Computed values

orthorhombic zinc germanium nitride, T = 600 K by r2SCAN → median mean free path of heat carriers 190 nm, κ-weighted median phonon speed 3.8 km/s, median lifetime of the phonons responsible for heat conduction 43 ps
VW2Cr in #123 by r2SCAN → cell volume per atom 14.0 Å3/atom
RbLiPb2Br6 in R3 by r²SCAN+rVV10 → me* 0.80 m_0
ZrSn2 in #70, (111) face, terminated by Sn over Sn and Zr by r2SCAN → surface energy σ 1.08 J m-2
CaV2O6 in C2/m, Ni on V's site by HSE06 → trap level Et − Ev (2+/+) 0.56 eV, trap depth Ec − Et (2+/+) 3.95 eV, trap level Et − Ev (+/0) 1.21 eV, trap depth Ec − Et (+/0) 3.30 eV, trap level Et − Ev (0/−) 3.33 eV, trap depth Ec − Et (0/−) 1.17 eV
CaCo2Si2 in #139, (001) face, terminated by Si over 2 Co and, on the other side, terminated by Ca over Si by r2SCAN → mean surface energy γ 1.42 J m-2, azimuthally averaged mean surface stress (tensile > 0) 0.6 N/m
CsMnAs in #129 by HSE06 → calculated band-gap energy 1.63 eV
IrNi3Cu3Al in #160 by r2SCAN → E_f -0.06 eV per atom
Sr2YPtO6 in Fm-3m by r2SCAN → electric field gradient Vzz at Sr 0.00 ×10²¹ V/m², electric field gradient Vzz at Y 0.00 ×10²¹ V/m², electric field gradient Vzz at Pt 0.00 ×10²¹ V/m², electric field gradient Vzz at O 8.65 ×10²¹ V/m², EFG asymmetry parameter η at the O site 0.00, absolute value of the nuclear quadrupole coupling constant of oxygen 5.36 MHz
AgMnAtO6 in #149 by r2SCAN → calculated E_gap with SO coupling 0.00 eV
Li2MgH4 in #139 by PBEsol (remark: without LO-TO splitting) → highest phonon wavenumber at q = 0 (without LO–TO splitting) 1689 cm^-1
Ti5VZn4 in #123 by r2SCAN → shortest Ti–Zn distance 2.70 angstrom, shortest Ti–V distance 2.73 angstrom
Tl3BSe3 in #11, boron vacancy defect (Vac_B), in the growth regime where the defect forms most readily by r²SCAN+rVV10 with HSE06 band edges (remark: further charges may be stable) → formation energy E_f of the defect with charge +1 for a Fermi level at the top of the valence band 0.47 eV, formation energy E_f of the defect with charge -1 for a Fermi level at the top of the valence band 1.11 eV, formation energy E_f of the defect with charge -3 for a Fermi level at the top of the valence band 2.36 eV
V3Ni2Rh3 in #47 by r²SCAN + SOC → orbital moment μL of Ni for spins parallel to the a axis 0.002 μB, orbital moment μL of Ni for spins parallel to the c axis 0.003 μB
CeNi5Sn in P63/mmc by r2SCAN → cell volume per atom 14.2 Å3/atom [measured: volume = 14.68 Å³/atom (diffraction)]
magnesium oxide in #194 by r2SCAN → root-mean-square displacement of Mg along one axis at 298 K 0.064 angstrom, root-mean-square displacement of O along one axis at 298 K 0.064 angstrom
AlTeBr in #12 by r²SCAN+rVV10 → electric field gradient Vzz at Br 30.4 ×10²¹ V/m², EFG asymmetry parameter η at the Br site 0.02, absolute value of the nuclear quadrupole coupling constant of bromine 227 MHz, maximum bromine nuclear quadrupole resonance (NQR) frequency 114 MHz
PdIrVS4 in #74 by r2SCAN → calculated band-gap energy 0.00 eV
Mn2PAs in #31, (010) face, 10.6 Å thick film by r2SCAN (remark: doubtful) → E_vac − EF 4.90 eV
Ag3P11 in #8, oxygen dopant on a phosphorus site (O_P), 2a site (0.81, 0, 0.04), most favorable growth conditions for the defect by r²SCAN with HSE06 band edges → formation energy E_f of the defect with charge +1 for a Fermi level at the top of the valence band 1.03 eV, formation energy E_f of the defect with charge 0 for a Fermi level at the top of the valence band 1.94 eV, formation energy E_f of the defect with charge -1 for a Fermi level at the top of the valence band 2.54 eV
La9Sn3C2 in #164 by r2SCAN → shear modulus of elasticity 29.2 GPa, Young's modulus 72.8 GPa, Poisson ratio (ν) 0.25, volumetric mass density 6.58 g/cm^3, inverse volume compressibility 48.1 GPa, AU 0.02
Mg6Y6PdPtAg2Al2 in #174 by PBEsol → E_f -0.48 eV per atom
BiAlRuO6 in #102, T = 300 K by r2SCAN → κph 12 W m-1 K-1, kL (no isotope scattering) 12 W m-1 K-1, lattice thermal conductivity at a grain size of 100 nm 6.5 W m-1 K-1, thermal diffusivity α (lattice only) 4.4 mm²/s, volumetric heat capacity at constant volume 2.75 MJ/(m³ K), Cv-weighted anharmonic phonon linewidth as % of frequency 1.2
LiV(HPO4)2 in #18 by r²SCAN+U shifted to the HSE06 gap → photon energy at which the direct absorption coefficient reaches 1 μm⁻¹ 3.33 eV, calculated E_onset − Eg 0.24 eV, photon energy at which the direct absorption coefficient reaches 10 μm⁻¹ 5.21 eV, direct contribution to the absorption coefficient at 589 nm 0.00 per μm, ideal solar conversion efficiency of a 0.5 micron thick PV cell without phonon-assisted absorption 1.9 %
CrHf2S4 in #12 by r2SCAN → mean Bader effective charge QB of Cr 1.15 e, mean Bader effective charge QB of Hf 1.99 e, mean Bader effective charge QB of S -1.29 e
Bi6MgO4(PO4)4 in P-1 by r2SCAN → bulk/shear modulus ratio 1.85, vl 4.17 km/s, transverse sound velocity 2.34 km/s, mean sound speed 2.60 km/s, Debye temperature (ΘD) 327 K, κ_min 0.88 W m-1 K-1
YAG (YAG) in #230, molybdenum dopant on an yttrium site (Mo_Y) by HSE06 → trap level Et − Ev (3+/2+) 0.53 eV, trap depth Ec − Et (3+/2+) 5.78 eV, trap level Et − Ev (2+/+) 2.02 eV, trap depth Ec − Et (2+/+) 4.28 eV, trap level Et − Ev (+/0) 3.96 eV, trap depth Ec − Et (+/0) 2.34 eV
MgLi2SiTe4 in #121 by r2SCAN (remark: without LO-TO splitting) → highest phonon wavenumber at q = 0 (without LO–TO splitting) 382 cm^-1
SbNTe in P21/c by rVV10 (remark: without LO-TO splitting) → highest phonon wavenumber at q = 0 (without LO–TO splitting) 2277 cm^-1
CaPaAsO2 in #107 by r²SCAN shifted to the HSE06 gap → calculated E_onset − Eg 0.14 eV, direct contribution to the absorption coefficient at 589 nm 40 per μm, ideal solar conversion efficiency of a 0.5 micron thick PV cell without phonon-assisted absorption 21.9 %
BaPaBr6 in #12 by r²SCAN+rVV10 → absolute local spin moment on Pa including SOC 0.89 μB, spin contribution to the total magnetic moment with SOC 0.94 μB per formula unit
La2Co3CuAs4 in #115 by r2SCAN → number of electrons in occupied 5d states per La atom 2.3, number of electrons in occupied 4f states per La atom 0.2, La 4f-band center vs. EF (occupied states) -1.85 eV, number of electrons in occupied 3d states per Co atom 7.9, Co 3d-band center vs. EF (occupied states) -1.87 eV, number of electrons in occupied 3d states per Cu atom 9.7